Computed values

According to BEEF-vdW, orthorhombic VAu₂ (space group Cmcm) (uniaxially strained by -4.5% along [100], zero transverse strain) has a density of states within about 0.4 eV of the Fermi energy of 0.860 states/eV per atom and a highest spin moment of any atom of 1.822 Bohr magnetons.
According to HSE, triclinic CuC₃N₃H₄Br (space group P1̄) has a high-frequency relative permittivity of 3.06, a refr. index of 1.75, a linear birefringence of 0.176, a below-gap reflectance of 0.074 and an electronic polarizability of 13.7 Å³ per formula unit.
According to HSE, cubic LiScNiSi (space group F4̄3m) (under biaxial strain of +1.2% in the (001) plane) has a calculated band gap of 0.89 eV.
According to HSE, orthorhombic Ca₃CrN₃ (space group Cmcm) has a calculated direct gap E_g^dir of 1.71 eV.
At the SG4 level, tetragonal Sc₃Pd₂Cu (space group P4/mmm) shows a minimum optical phonon frequency ω_min at the Γ point (imaginary modes negative) of 86.31 1/cm.
According to r²SCAN, orthorhombic Mg₂Ag₇ (space group Cmcm) has a NN Ag–Ag separation of 2.85 Å and a minimum magnesium–silver bond distance d_min of 2.85 Å.
At the r²SCAN+rVV10 level, monoclinic Sr₅Au₂Bi₅ (space group C2/m) (remark: metallic, and in good metals electrons carry most of the heat) shows a B/G of 2.33, a longitudinal sound velocity of 2.81 km/s, a shear-wave speed c_s of 1.47 km/s, an average elastic wave velocity v_m of 1.64 km/s, a characteristic Debye temperature Θ of 153 K and a minimum lattice contribution to the thermal conductivity of 0.31 W m-1 K-1.
At the r²SCAN+rVV10 level, orthorhombic Ba₃ZnGa (space group Cmcm) shows an interband imaginary permittivity ε″ at 3 eV of 4.4 and an interband imaginary permittivity ε″ at 5 eV of 3.1.
In experiments on unstrained AgGaO2 (Pna21), the volume is 13.59 Å³/atom (293 K, diffraction). According to HSE, alpha-silver gallate (space group R3̄m) (-0.8% uniaxial deformation along [0001]) has a cell volume per atom of 12.0 Å³ per atom.
According to HSE, Ba2Fe2AlF11 (space group P32) has a calculated direct gap E_g^dir of 4.00 eV.
According to r²SCAN, triclinic BaCu₂GeSeS₃ (space group P1) has an avg. Bader charge (Ba) of 1.53 e, an avg. Bader charge (Cu) of 0.40 e, an avg. Bader charge (Ge) of 1.31 e, an avg. Bader charge (Se) of -0.81 e and an avg. Bader charge (S) of -0.95 e.
According to r²SCAN+rVV10, trigonal Cm₂TeS₂ (space group P3̄m1) has an EFG V_zz (Te) of -1.51 ×10²¹ V/m², an electric field gradient asymmetry η at the tellurium nucleus of 0.01, an EFG V_zz (S) of -0.74 ×10²¹ V/m², an electric field gradient asymmetry η at the sulfur nucleus of 0.04, a magnitude of the S quadrupole coupling constant of 1.24 MHz and a position of the highest-frequency peak in the sulfur NQR spectrum of 0.622 MHz.
According to HISS+SOC, NbRuZn (space group P63/mmc) has a calculated band gap of 0.00 eV.
According to PET-OMat-S (machine-learned potential), Fe substituting for Co in CuCoSnS4 (space group Imma) (1 in 4) has a substitution energy E_sub of 0.09 eV.
At the r²SCAN shifted to the HSE06 gap with spin–orbit coupling level, rhombohedral ordered Hg₀.₂Cd₀.₈F₂ (space group R3̄m) shows a refractive index in the long-wavelength limit of 1.63, a high-frequency relative permittivity of 2.66, an index of refraction at 589 nm of 1.65, a long-wavelength Δn of 0.000, a birefringence at a wavelength of 589 nm of 0.001 and a ν_d of 51.
At the mBEEF level, Sn5Se7 (space group P-3m1) (on the lattice of Sn5Te7) shows a density of states within about 0.4 eV of the Fermi energy of 0.398 states/eV per atom.
As measured, TiAl3 (I4/mmm) has a formation enthalpy of -34 kcal/mol. According to BEEF-vdW, with its ensemble's spread, D022 titanium trialuminide (space group I4/mmm) has a heat of formation of -0.41 eV atom⁻¹.
According to r²SCAN+rVV10, CaPbTl2Se2I2 (space group R3m) has a cell volume per atom of 34.3 Å³ per atom.
According to r²SCAN+rVV10, trigonal Sc₃OCl₇ (space group P3m1) has a minimum scandium–oxygen bond distance d_min of 2.01 Å and a minimum scandium–chlorine bond distance d_min of 2.49 Å.
At the HSE level, monoclinic CsLiCeTe₃ (space group P2₁/m) shows a calculated direct gap E_g^dir of 1.41 eV, a calculated SOC-corrected band gap of 1.02 eV and a calculated E_g^dir (with SOC) of 1.08 eV.
According to r²SCAN, orthorhombic Yb₂O₂(CO₃) (space group Cmcm) has a m_e* of 21.00 mₑ.
At the r²SCAN, against HSE06's band edges level, the Clᵢ defect in orthorhombic ordered Sn₀.₇₅Ge₀.₂₅O₂ (space group Immm) shows a defect donor level below the conduction band edge of 0.85 eV and a depth ΔE of the deepest defect level from the closer of E_c and E_v of 0.85 eV.
At the r²SCAN level, hexagonal LaCuSn (space group P6₃/mmc) shows an average Bader volume of La of 23.8 Å3, an average Bader volume of Cu of 19.7 Å3 and an average Bader volume of Sn of 32.0 Å3.
At the r²SCAN+U+rVV10 level, tetragonal K₂CrI₄ (space group I4/mmm) shows a bare Drude plasma energy of 1.70 eV, a lowest unscreened intraband plasma energy over electric-field directions of 0.27 eV, an energy of the lowest plasmon mode of 1.23 eV, an optical transparency window width ΔE above the plasmon of 3.43 eV, an α_s (opaque sample) of 83 % and a luminous transmittance T_lum for a 10 nm thin film of 93 %.